r²SCAN run on V2(PO4)F [I41/amd] finished: enthalpy of formation = -2.55 eV/atom
HSE06 run on Mg₃Si₂O₅(OH)₄ [No. 185] finished: calculated band gap = 6.28 eV
r²SCAN+rVV10 run on K2SiP2 [Ibam] finished: mean refractive index change per unit pressure = 11.93 10⁻³ per GPa, highest photoelastic stress coefficient = 28.5 per TPa, maximum M2 (longitudinal acoustic mode) = 17.96 10⁻¹⁵ s³/kg, maximum Brillouin figure of merit n⁷p²/(ρv) = 977 10⁻⁹ m² s/kg
LDA run on Si-II finished: volume per atom = 14.9 Å^3/atom; vs lab value: Si (Fd-3m): volume 20.02 Å³/atom (diffraction)
PBEsol+DMFT at 600 K, paramagnetic run on titanium vanadium oxide (Ti₃VO₈) [No. 65], double counting: following, kelvin: 600 finished: Eg (DMFT, paramagnetic) = 0.3 eV, max. long-lived local moment mz (DMFT, PM phase) = 1.0 μ_B, largest instantaneous local magnetic moment along one axis from DMFT = 1.54 μ_B
HSEsol run on ordered YSc₀.₅In₀.₅N₂ [No. 99] finished: calculated minimum vertical band gap = 1.391 eV
r²SCAN+rVV10 run on ordered CsSn₀.₅Ge₀.₅Br₃ [No. 225] finished: enthalpy of formation = -1.29 eV/atom
HSE06 run on palladium selenide (PdSe₂) [No. 15] finished: calculated band gap = 0.00 eV; vs lab value: PdSe2 (Pbca): band gap 0.4 eV (powder, resistivity)